r²SCAN+U gives Li2AlCrO4 in P2/m a distance to the next valence band of its spin of 0.08 eV. r²SCAN predicts that BaMg$_{2}$Pd$_{3}$ in P6/mmm, No. 191 has a reflectance (450 nm) of 54 %, a reflectance (550 nm) of 55 %, a reflectance (633 nm) of 62 % and a reflectance (650 nm) of 64 %. r²SCAN predicts that a (10$\bar{1}$0)-oriented MgYPd surface in P$\bar{6}$2m, No. 189 (12.8 Å thick film) has a work function of 3.1 eV. r²SCAN gives Ru$_{2}$Rh$_{6}$Pt in C2/m, No. 12 a mean Bader charge (Ru) of 0.27 e, a mean Bader charge (Rh) of -0.02 e and a mean Bader charge (Pt) of -0.39 e. r²SCAN+U gives Li$_{5}$CoCl$_{8}$ in Cmmm, No. 65 a net moment of 0.0 μB per atom. MS0 predicts that Ag$_{4}$Hg$_{2}$SiGeS$_{8}$ in Pm, No. 6 has a hole mass (harmonic mean over directions) of 1.050 m_e and a median energy of the optical transitions of 5.394 eV. r²SCAN gives Mg6Sn2Ge in P-3m1 a mean Bader charge (Mg) of 1.53 e, a mean Bader charge (Sn) of -3.05 e and a mean Bader charge (Ge) of -3.07 e. vdW-DF predicts that a neutral vacancy on the vanadium sublattice ($\mathrm{v_{V}}$) in VIrO$_{5}$ in C2/c, No. 15 (28-atom supercell) has a density of states within about 0.4 eV of the Fermi level of 0.435 states/eV per atom, a spin polarisation near the Fermi level of 15.28 %, a net spin moment of the cell of 2.788 μB and a largest spin moment on one atom of 0.724 μB. r²SCAN+rVV10 gives a (10$\bar{1}$1)-oriented BaPb$_{2}$(CO$_{3}$)$_{2}$F$_{2}$ surface in R$\bar{3}$m, No. 166 (Pb-terminated, with O (out of 3 O), F, C, 2 O (out of 3 O) and Ba beneath) a filled surface states above valence top of 0.16 eV, an empty surface states below conduction bottom of 0.48 eV and a tensile surface stress averaged over directions of 0.6 N/m. r²SCAN+U predicts that Bi$_{2}$CoSnO$_{6}$ in P2$_{1}$/c, No. 14 has a distance to the next valence band of its spin of 0.00 eV. r²SCAN gives Mo2IrB2 in Immm an interband ε2 (0.5 eV) of 58, an interband ε2 (0.75 eV) of 60, an interband ε2 (1 eV) of 45, an interband ε2 (1.25 eV) of 42, an interband ε2 (1.5 eV) of 40 and an interband ε2 (2 eV) of 27. r²SCAN predicts that Zr$_{2}$Co$_{5}$GaB$_{2}$ in P4/mbm, No. 127 has a log moment slope with log volume of 6.71 and a hydrostatic bulk modulus of 192 GPa. r²SCAN predicts that Y3Ni4 in Immm has a permittivity at 633 nm (ε1) of -5.0 and a permittivity at 633 nm (ε2) of 25. r²SCAN+rVV10 and PBEsol+U gives Zn$_{4}$MnTe$_{5}$ in Cm, No. 8 an elastic constant (C11) of 88.2 GPa, an elastic constant (C12) of 27.7 GPa, an elastic constant (C13) of 35.2 GPa, an elastic constant (C22) of 83.2 GPa, an elastic constant (C23) of 37.6 GPa and an elastic constant (C33) of 79.0 GPa. r²SCAN predicts that Ca$_{2}$La$_{5}$Si$_{2}$ in Cmce, No. 64 has a field gradient Vzz (Ca) of -0.94 ×10²¹ V/m², a field gradient's asymmetry (Ca) of 0.71, a quadrupole coupling size (Ca) of 0.925 MHz, a highest NQR line (Ca) of 0.188 MHz, a field gradient Vzz (Si) of 2.07 ×10²¹ V/m² and a field gradient's asymmetry (Si) of 0.55. PBEsol+DMFT at 600 K with a fixed double counting, paramagnetic predicts that Fe$_{2}$Pd$_{4}$SeS$_{3}$ in Cm, No. 8 (double counting: fixed, bands: pbesol, kelvin: 600) has a paramagnet's gap by DMFT of 0.0 eV, a mass enhancement by DMFT of 1.72, an electronic heat capacity coefficient γ by DMFT, per formula unit of 17.8 mJ/(mol K²), a paramagnet's largest lasting local moment along one axis by DMFT of 0.77 μB and a largest instantaneous local moment along one axis by DMFT of 2.00 μB. a dielectric-dependent hybrid + SOC gives the Ag0.5K0.5SbO3/KTaO3 heterojunction on Ag0.5K0.5SbO3(001) a hole barrier from the first layer into the second of 0.636 eV, a calculated first layer's gap of 1.126 eV and a calculated second layer's gap of 3.826 eV. r²SCAN+rVV10 predicts that C$_{14}$H$_{17}$ClN$_{2}$OS$_{2}$ in P$\bar{1}$, No. 2 has an energy of formation of -0.1 eV per atom. r²SCAN shifted to the HSE06 gap predicts that Na2PbMgF6 in R3 has a refractive index at long wavelengths of 1.53, an electronic permittivity of 2.33, a refractive index at 589 nm of 1.54, a birefringence at long wavelengths of 0.005, a birefringence at 589 nm of 0.004 and a Abbe number of 44. r²SCAN gives Ba$_{2}$PtIn in Amm2, No. 38 a colour CIELAB (L*) of 74, a colour CIELAB (a*) of 1, a colour CIELAB (b*) of 7 and a colour CIELAB (C*) of 7. r²SCAN predicts that SrIn$_{2}$ in P6$_{3}$/mmc, No. 194 (remark: metallic, and in good metals electrons carry most of the heat) has an electronic thermal conductivity by Wiedemann Franz at 300 K of 17 W/(m K), a bulk over shear modulus of 1.25, a longitudinal sound speed of 3.72 km/s, a transverse sound speed of 2.32 km/s, a mean sound speed of 2.55 km/s, a Debye temperature of 245 K and a minimum lattice thermal conductivity of 0.48 W/(m K). r²SCAN+rVV10 gives K$_{2}$CaI$_{2}$Cl$_{2}$ in I4/mmm, No. 139 an energy above hull of 19 meV/atom, a cohesive energy of 3.52 eV/atom, a density of 2.95 g/cm³ and a formation energy with spin-orbit coupling of -2.144 eV/atom. r²SCAN predicts that PtAuGa2 in C2/m has an electrons per atom (filled shells, Ga 4p) of 2.0 and a band centre from the Fermi level (filled shells, Ga 4p) of -4.05 eV. r²SCAN with HSE06 band edges predicts that a substitutional Ca impurity at the Y site (CaY) in orthorhombic yttrium fluoride in Pnma, No. 62 (remark: further charges may be stable) has a unpaired electrons (charge 0) of 1 and a unpaired electrons (charge -1) of 0.00. HSE predicts that SrTh(PO$_{4}$)$_{2}$ in C2, No. 5 has a calculated band gap of 7.0 eV. r²SCAN+D3(BJ) gives C$_{10}$H$_{8}$N$_{2}$S$_{2}$ in P2$_{1}$/c, No. 14 (under 0.5 GPa pressure) a volume of 10 Å³ per atom. As measured, C10H8N2S2 (P21/c) at ambient pressure has a volume of 10.94 Å³/atom (153 K, diffraction). r²SCAN predicts that rhombohedral DyNi3Al9(01-15) in R32 (no spin) has a surface energy of 1.8 J/m². HSE06 + SOC predicts that HgCd2Se3 in Cc has a undoped Seebeck coefficient (600 K) of -526 μV/K and a undoped Seebeck coefficient (900 K) of -344 μV/K. r²SCAN gives TaCu$_{5}$ in P4/mmm, No. 123 a bulk modulus of 169 GPa. r²SCAN predicts that the (100) surface of Sc2MgSi2 in P4/mbm (ending in half a plane of Mg over Si) has a surface energy of 1.5 J/m². HSE predicts that rock-salt thulium arsenide (remark: 4f levels left out) has a calculated band gap of 0.0 eV. GGA-PBEsol predicts that Hf3ZrGe4Sb4 in I4mm (at 1 GPa) has a lowest optical phonon at the zone centre (negative if imaginary) of 89.25 cm⁻¹.